{"compound": "orthorhombic CdCu2HfSe2Te2", "space_group": "Fmm2", "method": "HSE06 hybrid DFT", "theoretical E_gap [eV]": 1.58}
{"compound": "double perovskite InO6SbSr2", "method": "r2SCAN meta-GGA", "centre of the most intense infrared absorption band [cm-1]": 625, "IR intensity of the most intense mode [km/mol]": 909, "combined IR intensity of all vibrational modes [km/mol]": 7079, "frequency of the highest polar LO mode [cm-1]": 726}
{"compound": "monoclinic BaCd2Rb2Se4", "space_group": "C2/m", "method": "r2SCAN+rVV10", "energy above hull (E_hull) [meV per atom]": 17, "cohesion energy [eV atom⁻¹]": 3.28, "ρ_calc [g/cm³]": 4.76}
{"compound": "tetragonal AgAl2La3", "space_group": "P4/mmm", "method": "r2SCAN meta-GGA", "absorption cross section per particle volume (C_abs/V) for a small sphere immersed in water, 400 to 700 nm [μm²/μm³]": 18, "absorption cross section per particle volume (C_abs/V) for a small sphere immersed in water, 700 to 1350 nm [μm²/μm³]": 3.7}
{"compound": "rhombohedral Ir4Sc3V", "space_group": "R-3m", "method": "rev-vdW-DF2", "remark": "doubtful: it includes the strain energy of another functional's geometry", "heat of formation [eV atom⁻¹]": -0.79}
{"compound": "monoclinic Ac4O4Se4Ti", "space_group": "C2/m", "method": "r2SCAN meta-GGA", "cell volume per atom [Å³/atom]": 24.2}
{"compound": "wurtzite beryllium oxide", "system": "external pressure of 6 GPa", "observed": "BeO (P63mc) at ambient pressure: thermal conductivity = 2.5 W/(cm K) (approximate), thermal conductivity = 370 W/(m K) (300 K); BeO (bromellite, P63mc) at ambient pressure: thermal conductivity = 370 W/(m K) (in the basal plane)", "method": "r2SCAN meta-GGA", "lowest optical-branch frequency at the BZ center (negative for an imaginary mode) [cm-1]": 339.9, "lattice thermal conductivity at room temperature, averaged over x, y and z [W/mK]": 418.8, "basal-plane (⊥ c) lattice thermal conductivity at room temperature [W/mK]": 420.0, "c-axis component of the lattice thermal conductivity tensor at room temperature [W/mK]": 416.4, "average lattice thermal conductivity of the isotopically pure crystal at room temperature [W/mK]": 428.8}
{"compound": "triclinic NaO8PrSe2", "space_group": "P-1", "system": "native O interstitial (O_i), equilibrated with the crystal's decomposition phases", "method": "r2SCAN with HSE06 band edges", "defect formation energy with EF halfway between the VBM and CBM [eV]": 2.51}
{"compound": "CaIrO3-type sodium nickel fluoride", "system": "neutral F vacancy defect (VF) (site 1 of 2), 30-atom simulation cell, with respect to the elemental phases", "method": "HSE06 hybrid DFT", "remark": "not the ground state; doubtful: it includes the strain energy of another functional's geometry", "formation enthalpy [eV]": 5.34}
{"compound": "Nb5Si3 on Si(111), with segregated B", "method": "r2SCAN meta-GGA", "interfacial energy per unit area (γ_int) [J/m^2]": 1.24}
{"compound": "VO2", "space_group": "P21/c", "observed": "density = 4.654 g/cm³", "method": "r2SCAN+U", "ρ_calc [g/cm³]": 4.16, "decomposition energy (negative if stable) [meV per atom]": 17}
{"compound": "AgScSnS4", "space_group": "Imma", "system": "(001) surface, ending in Ag over 2 S, from the bulk band edges", "method": "r2SCAN meta-GGA", "surface ionization potential [eV]": 5.57}
{"compound": "strontium titanate", "system": "H_i diffusion, tetragonal, q = +1", "method": "CCSD(T) embedded in RPA+", "remark": "this method missed its lab check", "migration energy barrier for 3D percolation [eV]": 0.43}
{"compound": "Pd8GeAs2", "space_group": "C2/m", "method": "r2SCAN meta-GGA", "G [GPa]": 30.0, "Young's modulus [GPa]": 84.7, "Poisson coefficient": 0.41, "ρ_calc [g/cm³]": 10.6, "bulk modulus (K) [GPa]": 157, "universal elastic anisotropy index": 0.92}
{"compound": "triclinic B10O21Pb6", "space_group": "P-1", "system": "Tl at the Pb position (TlPb), most favourable growth environment for this defect, position 2i, (x, y, z) = (0.34, 0.14, 0.7)", "method": "r2SCAN with HSE06 band edges", "ΔEf(q = +1) with the Fermi energy at the VBM [eV]": -0.28, "ΔEf(q = 0) with the Fermi energy at the VBM [eV]": 1.11, "ΔEf(q = -1) with the Fermi energy at the VBM [eV]": 2.22}
{"compound": "tetragonal Ca122", "space_group": "I4/mmm", "method": "r2SCAN meta-GGA", "cell volume per atom [Å³/atom]": 18.6}
{"compound": "orthorhombic zinc diselenite", "space_group": "Pbcn", "system": "holes", "method": "r2SCAN+SOC", "Seebeck coefficient at 600 K and a carrier concentration of 1e+18 cm⁻³ [μV K⁻¹]": 653, "Seebeck coefficient at 600 K and a carrier concentration of 1e+19 cm⁻³ [μV K⁻¹]": 455, "Seebeck coefficient at 600 K and a carrier concentration of 1e+20 cm⁻³ [μV K⁻¹]": 260, "Seebeck coefficient at 600 K and a carrier concentration of 1e+21 cm⁻³ [μV K⁻¹]": 90}
{"compound": "monoclinic Ag2AsNi2O6", "space_group": "C2/m", "method": "r2SCAN+U", "closest As–O contact distance [Å]": 1.81, "closest Ni–O contact distance [Å]": 2.02, "closest Ag–O contact distance [Å]": 2.10}
{"compound": "Cu2Al", "space_group": "Cmmm", "method": "HSE06 hybrid DFT", "remark": "doubtful: it relaxed to a cell whose proportions differ from the given one's by over 8%", "DOS near EF (about ±0.2 eV) [states/eV per atom]": 0.160}
{"compound": "orthorhombic CGeTa3", "space_group": "Cmcm", "method": "OFR2", "DOS near EF (about ±0.2 eV) [states/eV per atom]": 0.383}
{"compound": "(001)-oriented tetragonal barium molybdate surface", "method": "r2SCAN+U", "specific surface energy [J/m^2]": 0.43}
{"compound": "(100)-oriented cubic PdSc surface", "space_group": "Pm-3m", "system": "Sc termination above Pd and, on the other side, Pd termination above Sc", "method": "r2SCAN meta-GGA", "avg. surface energy γs [J/m^2]": 1.72, "isotropic part of the mean tensile surface stress [N/m]": 0.8}
{"compound": "double perovskite O6SbScSr2", "space_group": "P21/c", "system": "Sc vacancy defect (VSc), optimal growth conditions for forming the defect", "method": "r2SCAN with HSE06 band edges", "ΔEf(q = +2) with the Fermi energy at the VBM [eV]": 3.23, "ΔEf(q = +1) with the Fermi energy at the VBM [eV]": 4.12, "ΔEf(q = 0) with the Fermi energy at the VBM [eV]": 5.38, "ΔEf(q = -2) with the Fermi energy at the VBM [eV]": 7.75, "ΔEf(q = -3) with the Fermi energy at the VBM [eV]": 9.28}
{"compound": "orthorhombic GaMg2N4P", "space_group": "Pmn21", "method": "r2SCAN meta-GGA", "self-trapped hole level depth [eV]": 0.75, "hole self-trapping energy [eV]": 0.16}